First-principles data

r2SCAN+SOC gives Hf₃C₂N (P-3m1) a formation energy of -1.46 eV/atom. r2SCAN+rVV10 gives Fe₅Si (P-3m1) (biaxially strained by -0.5% in the (0001) plane) a density of states within about 0.2 eV of the Fermi level of 0.647 states/eV per atom, a spin polarisation near the Fermi level of -44.36 % and a largest spin moment on one atom of 2.637 μB. DFT-r2SCAN predicts that V₅Si₃ (I4/mcm) has a unscreened plasma energy of free electrons of 3.15 eV, a least unscreened plasma energy over polarisations of 3.09 eV, a lowest plasmon of 20.61 eV, a sunlight absorbed by an opaque piece of 42 %, a daylight through a 10 nm film of 23 % and a width of hyperbolic range of 0.00 eV. As measured, it has a plasma energy of 2.9 eV (Drude fit to optical constants). DFT-r2SCAN gives the N 1s photoelectron line of ordered Ga₀.₂₅Al₀.₇₅N (Cm) (reference: TiN, in space group 225) a binding energy from the valence band top of 395.03 eV, a binding energy shift of -2.14 eV, an initial state part of the shift of -3.56 eV and a screening part of the shift of 1.43 eV. r2SCAN+rVV10 gives 2L-HfSe₃ (remark: this method failed a lab check: work of separation) a work of separation of 0.331 J/m². DFT-r2SCAN predicts that PbZrO₃ (Pbam) has a strongest Raman line of 61 cm-1, a strongest Raman line percent of area of 23, a strongest Raman line efficiency of 330 ×10⁻⁹ per cm per sr, a total Raman efficiency of 1400 ×10⁻⁹ per cm per sr and a mean electronic permittivity of 5.65. Experiment gives it an electronic permittivity of 4.8. DFT-r2SCAN gives Ti₂V₂C₃ (C2/m) a redness a* less yellowness b* of -1.3. DFT-r2SCAN gives a CaCuO₂(112) slab (P4/mmm) (terminated by half a plane of O over CaCu) an outer atoms move out from slab middle (O) of -0.28 Å.